Q: What does r²SCAN give for Fe$_{2}$ZrGe (space group Fm$\bar{3}$m)?
A: The calculated energy gap is 0.00 eV.

Q: What does r²SCAN give for CePaCo$_{2}$P$_{2}$ (space group P$\bar{3}$m1)?
A: The ⟨V$_{Bader}$⟩(Ce) is 19.1 Å^3, the ⟨V$_{Bader}$⟩(Pa) is 19.2 Å^3, the ⟨V$_{Bader}$⟩(Co) is 13.5 Å^3 and the ⟨V$_{Bader}$⟩(P) is 18.2 Å^3.

Q: What does GGA-PBEsol give for delafossite CuAlO$_{2}$ (space group R$\bar{3}$m) (+0.8% uniaxial strain along [11-20])?
A: The frequency of the lowest Γ-point optical mode (negative values denote imaginary frequencies) is 154.5 cm^-1, the mean clamped-ion dielectric constant is 5.715 and the long-wavelength refractive index n$_{∞}$ averaged over polarisation directions is 2.391.
As measured, unstrained CuAlO2 (R-3m) has an electronic permittivity of 3.6 (single crystal, along c, refractive index from interference fringes).

Task: estimate the r²SCAN result for GdCoOsSi$_{2}$ (space group I$\bar{4}$m2).
Answer: absolute value of the spin moment μ$_{S}$ at the Gd site (SOC included) 7.05 μ_B

Task: estimate the HSE result for Ba$_{3}$CaTeSe$_{3}$ (space group Amm2) (remark: doubtful).
Answer: electron effective mass 0.40 m_0

Task: estimate the r²SCAN result for an Al$_\text{Zr}$-Sc$_\text{Hf}$ pair in ordered Hf$_{0.5}$Zr$_{0.5}$O$_{2}$ (space group Pc) (an ordered alloy) (remark: Al_Zr–Sc_Hf can rearrange into a lower defect).
Answer: binding energy (positive means attraction) for Al$_\text{Zr}$′ + Sc$_\text{Hf}$′ ⇌ (Al$_\text{Zr}$–Sc$_\text{Hf}$)′′ -0.08 eV

Q: What does r²SCAN with HSE06 band edges give for a Ga$_\text{Si}$ center in paracelsian-type SrGa$_{2}$Si$_{2}$O$_{8}$ (site 4e at 0.06 0.08 0.74) (remark: further charges may be stable)?
A: The unpaired electron number in the q = 0 state is 1 and the unpaired electron number in the q = -1 state is 0.00.

Task: estimate the HSE06+SOC result for AuCl (space group I4$_{1}$/amd).
Answer: intrinsic S at T = 900 K (DOS scattering model) -987 uV/K

Task: estimate the r²SCAN+rVV10 result for P42/mnm MoO2(100) on Pmc21 AlGaN2(100) [wurtzite (11-20)], fit 2.
Answer: shortest distance across the interface 1.75 angstrom and interface dipole 1.70 eV

Task: estimate the r²SCAN result for LaMgNi8B2 (space group P6/mmm).
Answer: spectral width of the hyperbolic regime 0.00 eV and average interband contribution to Im(ε) in the 800–2500 nm range 49

Q: What does PET-MAD-S 1.6+D3(BJ) (machine-learned potential) give for SrCuSBr (space group P4/nmm) (remark: without LO-TO splitting)?
A: The maximum zone-center phonon frequency (no LO-TO splitting) is 200 cm^-1.

Task: estimate the r²SCAN result for Sr$_{5}$(O$_{2}$)(PO$_{4}$)$_{3}$ (space group P6$_{3}$/m) (at 300 K) (remark: metallic, and in good metals electrons carry most of the heat; the lattice part leaves out scattering by electrons, so may be too high).
Answer: phonon thermal conductivity along the a axis 1.3 W/(m K), lattice thermal conductivity along [010] 1.3 W/(m K) and lattice thermal conductivity along [001] 2.1 W/(m K)